According to r²SCAN, Co1 Fe1 Ir2 [No. 123] has a volume per atom of 13.0 A^3/atom.
According to r²SCAN, C3 F1 La2 Na1 O9 [No. 187] has a volume per atom of 12.2 A^3/atom.
According to r²SCAN, Ag1 Mg1 Y2 [No. 123] has a volume per atom of 25.5 A^3/atom.
At the LAK level, CaPt2GaSi [I4mm] shows a volume per atom of 18.5 A^3/atom.
At the optB88-vdW level, Ba4 Bi5 Zn1 [No. 12] shows a volume per atom of 39.7 A^3/atom.
According to r²SCAN, Al1 Ga1 Ru1 [No. 63] has a volume per atom of 13.8 A^3/atom.
At the B1WC level, ordered Ba0.5Ca0.5AuBi [No. 164] shows a volume per atom of 28.7 A^3/atom.
According to r²SCAN, Bi2 O7 Ti2 [No. 92] has a volume per atom of 12.9 A^3/atom.
At the PET-OMat-S (machine-learned potential) level, Se2 Sn1 Sr1 [No. 26] shows a volume per atom of 30.4 A^3/atom.
At the B3LYP level, Ca2InNbO6 [P21/c] shows a volume per atom of 12.8 A^3/atom. Experiment gives it a volume of 12.52 Å³/atom (diffraction).
According to r2SCAN+U, Cu1 F8 Ni2 Sr1 [No. 65] has a volume per atom of 13.1 A^3/atom.
According to r2SCAN+U, Cu1 Na2 O8 Se2 [No. 2] has a volume per atom of 14.3 A^3/atom.
According to PBEsol, As1 Cu1 Se4 [No. 12] has a volume per atom of 19.3 A^3/atom.
At the r2SCAN+rVV10 level, SnGeTe2 [Pnma] shows a volume per atom of 33.6 A^3/atom.
According to r2SCAN+rVV10, Hf1 S1 Se3 Sn1 [No. 8] has a volume per atom of 25.1 A^3/atom.
According to r2SCAN+rVV10, Cs3Li2PuCl9 [P-3m1] has a volume per atom of 28.4 A^3/atom.